Computed values

DFT (r2SCAN) run on orthorhombic TlThF5 (Cmcm, No. 63) finished: net spin moment = 0.00 μB per atom
PET-MAD-S 1.6 (machine-learned potential) run on tetragonal Cu2RhPt (P4mm, No. 99) finished: G_H = 84.94 GPa, Young's modulus E in the Hill approximation = 221.7 GPa, elastic stiffness constant C11 = 317.5 GPa, elastic stiffness constant C12 = 110.0 GPa, elastic stiffness constant C13 = 157.1 GPa, elastic stiffness constant C33 = 227.6 GPa
hybrid DFT (HSE06) run on PdPtSBr2 (Cm) finished: calculated min. direct gap = 2.15 eV
DFT (r2SCAN) run on rhombohedral RuMo (R-3m, No. 166), at the lattice parameters of RuNi finished: product of resistivity and electron mean free path in the ab plane = 3.389 10⁻¹⁶ Ω m², ρ × λ parallel to the c axis = 5.094 10⁻¹⁶ Ω m²
DFT (r2SCAN) run on rhombohedral SiBCP (R3m, No. 160) finished: density = 3.08 g/cc, energy relative to competing phases = 138 meV per atom, cohesive energy E_c = 5.72 eV/atom
DFT (r2SCAN) run on tetragonal WP (I4_1md, No. 109) finished: formation energy per atom = -0.38 eV/atom
PET-OMAD-S (machine-learned potential) run on VZn3 (Pm-3m), at 2 GPa finished: B_0 = 136 GPa
SevenNet-0 (machine-learned potential) run on trigonal ScInYN3 (P3m1, No. 156) finished: frequency of the lowest Γ-point optical mode (negative values denote imaginary frequencies) = 101.5 cm^-1
DFT (r2SCAN) run on CsCl-type LiAg (Pm-3m), +2% biaxial strain in the (110) plane, other dimensions held (remark: without LO-TO splitting) finished: highest-frequency Γ mode without LO–TO splitting = 314 cm^-1
DFT (r2SCAN) run on tetragonal Cu3Si5P8 (P-4, No. 81) finished: formation energy per atom = -0.23 eV/atom
DFT (PBEsol) run on pyrite-type OsSe2 (remark: doubtful) finished: electronic density of states near the Fermi level (within about 0.4 eV) = 0.084 states/eV per atom
r²SCANh run on rhombohedral MgHgO2 (R-3m, No. 166) finished: calculated min. direct gap = 3.60 eV, density = 8.06 g/cc
DFT (LDA) run on KNa2CuO2 (I4mm), at 4 GPa finished: V/N = 14.3 A^3/atom
DFT (r2SCAN) run on TiVAs2 (P-3m1), no spin finished: V/N = 16.6 A^3/atom
PET-MAD-S 1.6 (machine-learned potential) run on trigonal Nb4Al2CN (P-3m1, No. 164) finished: formation energy per atom = -0.70 eV/atom
r²SCAN+D4 run on P2IBrCl6 (Cm) finished: calculated band gap = 2.17 eV
DFT (PBEsol) run on In6PAs4Sb (R3), Si substituting for As (site 2 of 2), 1 in 8 finished: calculated energy of the lowest unoccupied state relative to the highest occupied state = 0.000 eV
DFT (r2SCAN) run on triclinic K2Si5S11 (P1, No. 1) finished: density = 2.25 g/cc, energy relative to competing phases = 40 meV per atom, cohesive energy E_c = 4.12 eV/atom
DFT (r2SCAN) run on hexagonal Zr6CuBi2 (P-62m, No. 189) finished: B_0 = 110 GPa
DFT (PBE) run on cubic Zr3Zn (Pm-3m, No. 221) finished: formation energy per atom = -0.14 eV/atom
DFT (r2SCAN) run on rhombohedral Cs2Ba2PtPo2 (R-3m, No. 166) finished: V/N = 46.3 A^3/atom
DFT (r2SCAN) run on tetragonal BaRh2Sb2 (P4/nmm, No. 129), NSP calculation finished: V/N = 23.2 A^3/atom
DFT (PBE) run on hcp Hf (P63/mmc), at 4 GPa finished: V/N = 21.7 A^3/atom [experiment: Hf (P63/mmc) at ambient pressure: volume 22.35 Å³/atom (diffraction)]
an optimally tuned hybrid (PBE-based) run on monoclinic Si12O23 (C2, No. 5) finished: calculated lowest direct band gap minus fundamental band gap from the optimally tuned hybrid = 0.00 eV, tuned fraction of short-range exact exchange = 53.1 %, WF spread Ω for the orbital used to tune the hybrid = 2.29 Å²